tetradymite-type Sb2SeTe2 (space group R-3m), Ag substituting for Sb, 1 in 14
functional: HSE12s
remark: doubtful: the k-mesh, or the interpolation on it, may be too coarse
calculated largest energy gap near the Fermi level: 0.454 eV
observed: undoped Sb2SeTe2 (R-3m): band gap 0.34 eV (296 K, optical transmission)